Crystal & Symmetry & Case & experimental value & Functional & Remark & Result \\
\hline
Ba$_3$Zn$_8$In$_3$ & Immm & - & - & r²SCAN & - & mean Bader charge (Ba) 1.16 e; mean Bader charge (Zn) -0.34 e; mean Bader charge (In) -0.27 e \\
amorphous (SiO$_2$)$_{0.734}$(B$_2$O$_3$)$_{0.215}$(Al$_2$O$_3$)$_{0.051}$ & - & - & - & r2SCAN+rVV10 & a learned potential made the glass & density 2.173 g/cm³; Young's modulus 52.1 GPa; mean coordination of the cations 3.67; mean bond length 1.559 Å; formation energy -2.83 eV/atom \\
Bi$_2$TeS$_2$ & R3m & - & - & r2SCAN and r2SCAN+rVV10 & - & highest polar longitudinal frequency 245 cm-1 \\
PbBeF$_4$ & Pnma & - & - & r2SCAN+rVV10 & - & nearest neighbours (Be–F) 1.53 Å; nearest neighbours (Pb–F) 2.32 Å \\
CsNaTiO$_3$ & Cmcm & temperature: 300 K & - & r²SCAN & - & lattice thermal conductivity 4.5 W/(m K); isotopically pure lattice thermal conductivity 4.5 W/(m K); lattice thermal conductivity in 100 nm grains 3.5 W/(m K); lattice thermal diffusivity 2.1 mm²/s; isochoric heat capacity 2.14 MJ/(m³ K); heat capacity weighted anharmonic linewidth percent of frequency 2.7 \\
Sr2Cr(CO3)F5 & P21/c & - & - & r2SCAN+U & - & electron density of states mass 14 m_e; effective density of conduction states at 300 K 1.3e+21 per cm³; distance to the next conduction band of its spin 0.00 eV; distance to the conduction bottom of the other spin 0.68 eV; hole mass 48 m_e; hole density of states mass 15 m_e \\
I41md NbAs(103) on F-43m ZnS(110), fit 2 & - & - & - & r2SCAN+rVV10 & - & shortest distance across 2.44 Å; interface dipole 0.0304 eV \\
Sc$_3$Ni$_4$Al & R$\bar{3}$m & - & - & r²SCAN & - & density 5.65 g/cm³; energy above competing phases 46 meV/atom; cohesive energy 4.80 eV/atom; states at Fermi level 0.62 per eV per atom \\
(110) Sc$_3$Ru$_2$Ni surface & P4/mmm & 6.7-Å-thick slab & - & vdW-DF3-opt2 & - & density of states within about 0.2 eV of the Fermi level 0.836 states/eV per atom \\
YbMnO3 & Pnma & - & - & r2SCAN+U & - & formation energy -2.82 eV/atom \\
WPt3 & C2/m & (100) surface & - & r²SCAN & - & work function 5.09 eV \\
Cu$_4$Ga$_3$AlSe$_8$ & P1 & - & - & r²SCAN & - & shear modulus 32.1 GPa; Young's modulus 83.5 GPa; Poisson ratio 0.30; density 5.35 g/cm³; hydrostatic bulk modulus 70.3 GPa; universal anisotropy index 0.78 \\
C$_9$H$_7$BrN$_2$O & P2$_1$/c & - & - & r2SCAN+rVV10 & - & nearest neighbours (C–H) 1.08 Å; nearest neighbours (C–N) 1.15 Å; nearest neighbours (C–O) 1.23 Å; nearest neighbours (C–C) 1.39 Å; nearest neighbours (C–Br) 1.90 Å \\
Cu$_2$P$_8$Se$_3$I$_2$ & Pbcm & - & - & r2SCAN+rVV10 & - & computed band gap 1.46 eV \\
Tl3PuBr2Cl6 & C2/m & - & - & r2SCAN+rVV10 & - & computed band gap with spin-orbit coupling 0.00 eV \\
Sc5Ni2Al4 & Pbam & - & - & r²SCAN & - & unscreened plasma energy of free electrons 3.09 eV; least unscreened plasma energy over polarisations 1.60 eV; lowest plasmon 14.41 eV; plasmonic quality −ε1/ε2 at 633 nm 0.00; sunlight absorbed by an opaque piece 43 %; daylight through a 10 nm film 24 % \\
Ga$_3$Al & I4/mmm & - & - & r²SCAN & - & colour CIELAB (L*) 98; colour CIELAB (a*) 0.00; colour CIELAB (b*) 0.00; colour CIELAB (C*) 0.00 \\
chalcopyrite AgAlS$_2$ & - & - & volume 20.80 Å³/atom (diffraction) & r²SCAN & - & volume 21.2 Å³/atom \\
HgSbAs & R3m & - & - & r2SCAN+rVV10 & - & resistivity times mean free path along worst axis 55.9 ×10⁻¹⁶ Ω m² \\
WPt & Pmma & - & - & r²SCAN & - & elastic constant (C44) 132 GPa; elastic constant (C55) 162 GPa; elastic constant (C66) 123 GPa \\
Y3ZrO6 & R-3 & - & - & r²SCAN & - & bulk modulus 153 GPa \\
β-ZnP$_2$ & - & - & bulk modulus 64.5 GPa (single crystal, ultrasonic velocities) & r²SCAN & - & bulk modulus 76 GPa \\
Cs$_3$CePu$_2$S$_6$ & C2/m & - & - & HSE & - & computed band gap 2.61 eV \\
Ce$_4$Ge$_5$Si$_2$ & P2/m & - & - & r²SCAN & - & net magnetic moment 0.00 μB/atom \\
CaPd$_8$Al$_4$ & I4/mmm & - & - & r²SCAN & metallic, and in good metals electrons carry most of the heat & bulk over shear modulus 2.77; longitudinal sound speed 5.10 km/s; transverse sound speed 2.52 km/s; mean sound speed 2.82 km/s; Debye temperature 336 K; minimum lattice thermal conductivity 0.90 W/(m K) \\
Ti$_3$O$_3$N$_2$ & Cm & - & - & r²SCAN & - & elastic constant (C46) 0.1 GPa \\
LiInSnF6 & P-31c & - & - & r²SCAN & - & volume 14.3 Å³/atom \\
La$_x$Sc$_{1-x}$VO$_4$ (x = 0.75) & I4$_1$/amd & randomly substituted solid solution & - & HSE & - & computed band gap with spin-orbit coupling 4.37 eV; computed gap bowing 0.68 eV \\
Co3Al & Cmcm & - & - & r²SCAN & - & magnetisation 1.26 T; spin polarisation at Fermi level -54 % \\
Fe$_4$Rh$_{15}$Cu & P4/mmm & - & - & r²SCAN & - & formation energy -0.07 eV/atom \\
VNb & P4/nmm & - & - & optPBE-vdW & - & lowest optical phonon at the zone centre (negative if imaginary) 113.0 cm⁻¹ \\
Ca$_3$AlAs$_3$ & Pnma & - & - & HSE & - & computed band gap 1.35 eV \\